Calculated properties

HgIn2Se4 (I-4) / PET-OMAD-S (machine-learned potential) / coefficient of linear expansion at 300 K averaged over the three principal axes: 8.633 ppm/K / overall Grueneisen parameter (T = 300 K): 0.517 / molar heat capacity at constant pressure and 300 K: 169.05 J/(mol K) / absolute entropy at 298.15 K: 305.55 J/(mol K)
CaPbMo2O8 (#82) / PET-OMAD-S (machine-learned potential) / coefficient of linear expansion at 300 K averaged over the three principal axes: 15.95 ppm/K / overall Grueneisen parameter (T = 300 K): 1.478 / molar heat capacity at constant pressure and 300 K: 238.7 J/(mol K) / absolute entropy at 298.15 K: 288.6 J/(mol K)
VP (#187) / PET-OMAD-S (machine-learned potential) / coefficient of linear expansion at 300 K averaged over the three principal axes: 7.385 ppm/K / overall Grueneisen parameter (T = 300 K): 1.432 / molar heat capacity at constant pressure and 300 K: 41.40 J/(mol K) / absolute entropy at 298.15 K: 35.84 J/(mol K)
bcc Mo / LDA / coefficient of linear expansion at 300 K averaged over the three principal axes: 4.804 ppm/K / overall Grueneisen parameter (T = 300 K): 1.621 / molar heat capacity at constant pressure and 300 K: 23.75 J/(mol K) / absolute entropy at 298.15 K: 28.59 J/(mol K); vs experiment: linear thermal expansion coefficient = 5 10⁻⁶/K (at STP), Grüneisen parameter = 1.647 (derived from tabulated expansion, bulk modulus, density and specific heat), heat capacity = 24.06 J/(mol K) (bcc, 298.15 K), standard entropy = 6.83 cal/(mol K) (298 K, low-temperature calorimetry)
InBi (F-43m) / PBEsol / coefficient of linear expansion at 300 K averaged over the three principal axes: 2.444 ppm/K / overall Grueneisen parameter (T = 300 K): 0.245 / molar heat capacity at constant pressure and 300 K: 49.06 J/(mol K) / absolute entropy at 298.15 K: 103.04 J/(mol K); vs experiment: InBi (B10 tetragonal, P4/nmm): linear thermal expansion coefficient = 61 10⁻⁶/K (in the basal plane, 293 K), Grüneisen parameter = 0.6 (298 K, approximate value)
AlP (Cmc21) / r2SCAN / coefficient of linear expansion at 300 K averaged over the three principal axes: 2.881 ppm/K / overall Grueneisen parameter (T = 300 K): 0.475 / molar heat capacity at constant pressure and 300 K: 40.96 J/(mol K) / absolute entropy at 298.15 K: 40.82 J/(mol K); vs experiment: AlP (F-43m): linear thermal expansion coefficient = 4.5 10⁻⁶/K (300 K), standard entropy = 11.3 cal/(mol K) (298 K); AlP (zincblende, F-43m): heat capacity = 42.2 J/(mol K)
rock-salt CaO / LDA / coefficient of linear expansion at 300 K averaged over the three principal axes: 10.56 ppm/K / overall Grueneisen parameter (T = 300 K): 1.550 / molar heat capacity at constant pressure and 300 K: 42.22 J/(mol K) / absolute entropy at 298.15 K: 38.46 J/(mol K); vs experiment: linear thermal expansion coefficient = 13.8 10⁻⁶/K (cubic, 293 to 1273 K), Grüneisen parameter = 1.19 (lime, 298 K), heat capacity = 42 J/(mol K) (298.15 K, evaluated compilation), standard entropy = 39.75 J/(mol K)
ordered Mg2Sn0.5Ge0.5 (#123) / PBEsol / coefficient of linear expansion at 300 K averaged over the three principal axes: 15.93 ppm/K / overall Grueneisen parameter (T = 300 K): 1.403 / molar heat capacity at constant pressure and 300 K: 71.49 J/(mol K) / absolute entropy at 298.15 K: 96.54 J/(mol K)
Cs2SiH6 (#225) / PBEsol (remark: doubtful) / coefficient of linear expansion at 300 K averaged over the three principal axes: 34.62 ppm/K / overall Grueneisen parameter (T = 300 K): 1.579 / molar heat capacity at constant pressure and 300 K: 112.41 J/(mol K) / absolute entropy at 298.15 K: 156.60 J/(mol K)
AlIn3N4 (P-43m) / r2SCAN / coefficient of linear expansion at 300 K averaged over the three principal axes: 3.652 ppm/K / overall Grueneisen parameter (T = 300 K): 0.792 / molar heat capacity at constant pressure and 300 K: 147.76 J/(mol K) / absolute entropy at 298.15 K: 152.88 J/(mol K)
L12 Pd3Sn / PBEsol (remark: doubtful: differences from other cells or methods may come from unequal k-meshes, smearings or other settings) / coefficient of linear expansion at 300 K averaged over the three principal axes: 12.02 ppm/K / overall Grueneisen parameter (T = 300 K): 2.547 / molar heat capacity at constant pressure and 300 K: 98.76 J/(mol K) / absolute entropy at 298.15 K: 151.16 J/(mol K); vs experiment: linear thermal expansion coefficient = 12.8 10⁻⁶/K (293 K)
fcc Ca (Fm-3m) / PBEsol / coefficient of linear expansion at 300 K averaged over the three principal axes: 20.04 ppm/K / overall Grueneisen parameter (T = 300 K): 1.052 / molar heat capacity at constant pressure and 300 K: 25.60 J/(mol K) / absolute entropy at 298.15 K: 42.30 J/(mol K); vs experiment: linear thermal expansion coefficient = 22.15 10⁻⁶/K (α, fcc, 283 K), Grüneisen parameter = 1.09 (298 K, heat capacity taken from Debye model, expansion and bulk modulus), heat capacity = 6.29 cal/(mol K) (fcc), standard entropy = 41.42 J/(mol K) (α, 298.15 K)